DFT results

crystal	symmetry	case	measured	functional	remark	result
Hf3P2	#62	-	density = 11.1 g/cm³ (X-ray)	r2SCAN	-	shear modulus 86.0 GPa; Young's modulus 219 GPa; Poisson ratio 0.27; density 11.1 g/cm³; hydrostatic bulk modulus 159 GPa; universal anisotropy index 0.37
Ti-Al-B metallic glass (25 at.% Al and 6 at.% B, balance Ti)	-	-	-	r2SCAN	a learned potential made the glass	density 4.134 g/cm³; formation energy -0.152 eV/atom
KCrSe2	R-3m	-	saturation moment per atom = 0.6825 μB (in a saturating field, 2 K, vibrating-sample magnetometry)	r2SCAN+SOC	-	magnetic anisotropy constant -0.040 MJ/m³; magnetic anisotropy energy -0.023 meV per magnetic atom; spin magnetisation 0.37 T
Pd3Cu2Au7	#69	-	-	r2SCAN	-	permittivity at 633 nm (ε1) -7.1; permittivity at 633 nm (ε2) 14
MgNiF5	P21/c	at 300 K	-	r2SCAN+U	-	lattice thermal conductivity 3.4 W/(m K); isotopically pure lattice thermal conductivity 3.4 W/(m K); lattice thermal conductivity in 100 nm grains 2.7 W/(m K); lattice thermal diffusivity 1.1 mm²/s; isochoric heat capacity 2.98 MJ/(m³ K); heat capacity weighted anharmonic linewidth percent of frequency 2.9
AlNbO4	#18	-	-	HSE06	-	computed smallest direct gap 4.106 eV
Mn2VO5	#15	-	-	r2SCAN+U	-	magnetic moment 0.0 μB/atom
Ag2CuAsSe4	#82	P atom occupying an As lattice site, site fraction 1/5	-	HISS	-	computed gap between filled and empty levels 1.297 eV
MnSb2O6Se	#15	-	-	r2SCAN+U	-	energy above hull 284 meV/atom; density 5.20 g/cm³; formation energy with spin-orbit coupling -1.319 eV/atom
TlPuVO6	#5	-	-	r2SCAN+U	-	other spins edge below the valence band top 0.01 eV; other spins edge above the conduction band bottom 0.38 eV
SiC	#156	absolute temperature 600 K	-	r2SCAN	-	frequency below which heat is carried (50%) 199 cm-1; frequency below which heat is carried (90%) 395 cm-1
Rb3TlCl4	I4/mmm	-1.5% biaxial strain in the (100) plane	-	PBEsol	-	energy relative to the unstrained cell 2.382 meV/atom; mean in-plane stress, positive in tension -0.784 GPa
EuAl2S4	#66	-	-	r2SCAN	-	energy above hull 0.0 meV/atom; cohesive energy 4.69 eV/atom; density 3.43 g/cm³
BaIrSnO6	#149	-	-	r2SCAN	-	magnetic moment 0.3 μB/atom
LiBa3N	P63/mmc	-	-	r2SCAN+rVV10	-	electrons per atom (filled shells, Ba 5p) 6.0; band centre from the Fermi level (filled shells, Ba 5p) -14.18 eV; electrons per atom (filled shells, N 2p) 4.7; band centre from the Fermi level (filled shells, N 2p) -2.25 eV
Na8Bi2Te	#71	-	-	r2SCAN+rVV10	-	distance to the next valence band 0.18 eV
TaFeB	#189	-	-	r2SCAN	without LO-TO splitting	highest zone-center phonon 549 cm-1
TaW5Mo6	#71	-	-	vdW-DF3-opt2	doubtful: it includes the strain energy of another functional's geometry	formation energy -0.1 eV/atom
C4H10N2O10Zn	#15	(100)-oriented surface, outermost layer O, subsurface 2 H, from the bulk band edges	-	HSE06	-	surface ionization energy 8.3 eV
YScAl2N4	#12	-	-	RPA@r2SCAN	-	formation energy -1.5 eV/atom
RbK2Tl3I6	C2/m	-	-	r2SCAN+rVV10	-	quadrupole coupling size (K) 0.277 MHz; highest NQR line (K) 0.139 MHz
CsHgZn3As3	#25	-	-	PBEsol	-	volume 24 Å³/atom
Sc6MoO12	#148	-	-	Boltzmann equation in r2SCAN	-	share of the lattice thermal conductivity that is tunnelling between modes at 300 K by the Boltzmann equation in r2SCAN 19.16 %; ratio of the best direction's lattice thermal conductivity to the worst's at 300 K by the Boltzmann equation in r2SCAN 1.34; lattice thermal conductivity in its worst direction at 300 K by the Boltzmann equation in r2SCAN 4.32 W/(m K); mean width of the phonons, as a share of their frequency, at 300 K by the Boltzmann equation in r2SCAN 3.35 %; mean lattice thermal conductivity at 300 K by the Boltzmann equation in r2SCAN 4.80 W/(m K)
K2InBiCl6	#146	[11-20]–[0001] shear strain: +2.25%	-	HSE06	-	computed smallest direct gap 3.081 eV
amorphous aluminum yttrium hafnium oxide (Al0.59Y0.29Hf0.12O1.56)	-	-	-	r2SCAN+rVV10	a learned potential made the glass	harmonic heat capacity (100 K) 0.181 J/(g K); harmonic heat capacity (150 K) 0.291 J/(g K); harmonic heat capacity (200 K) 0.383 J/(g K); harmonic heat capacity (250 K) 0.454 J/(g K); harmonic heat capacity (300 K) 0.509 J/(g K); harmonic heat capacity (400 K) 0.583 J/(g K)
amorphous silicon strontium aluminum calcium oxide (Si0.61Sr0.16Al0.13Ca0.1O1.675)	-	-	-	r2SCAN with HSE06's shift	a learned potential made the glass	computed Tauc gap 6.452 eV; refractive index at 633 nm 1.573
6H-SrMnO3	-	-	-	r2SCAN+U	-	energy above hull 7 meV/atom; density 5.56 g/cm³
cubic In2O3	-	(001) plane strained biaxially by +1.2%	unstrained In2O3 (Ia-3): refractive index = 1.95 (at 1250 nm); unstrained In2O3 (bixbyite, Ia-3): electronic permittivity = 4.6	r2SCAN+D4	-	mean electronic relative permittivity 4.365; long-wavelength refractive index (mean over directions) 2.089
a-Se-Te-Ge (26 at.% Te and 19 at.% Ge, balance Se)	-	-	-	r2SCAN	a learned potential made the glass	static dielectric constant 13.310
Ba6Y17InO32	#6	-	-	HSE06	-	computed band gap 2.7 eV
Ni7Pd2	#162	-	-	GAM	-	magnetic moment 0.6 μB/atom
SrAl4Sb2O12	#87	mobile holes (h⁺)	-	r2SCAN+SOC	-	Seebeck coefficient at 900 K (doping 1e+18 per cm³) 706 μV/K; Seebeck coefficient at 900 K (doping 1e+19 per cm³) 507 μV/K; Seebeck coefficient at 900 K (doping 1e+20 per cm³) 310 μV/K; Seebeck coefficient at 900 K (doping 1e+21 per cm³) 124 μV/K